delafossite ScCuO₂ (space group R3̄m) by evGW0@PBEsol => calculated band gap 3.90 eV [experimental value: optical gap 3.88 eV (3-layer polytype, powder, UV-vis absorption spectra)]
ordered Sn₀.₂₅Ge₀.₇₅ (space group R3̄) by BLYP => calculated band gap 0.00 eV
AgCuSnTe₃ (space group P2₁/m) by HSE06 hybrid DFT => calculated band gap 0.00 eV
Ag₂GaSe₂S (space group Cc) by HSE06 hybrid DFT => calculated band gap 0.00 eV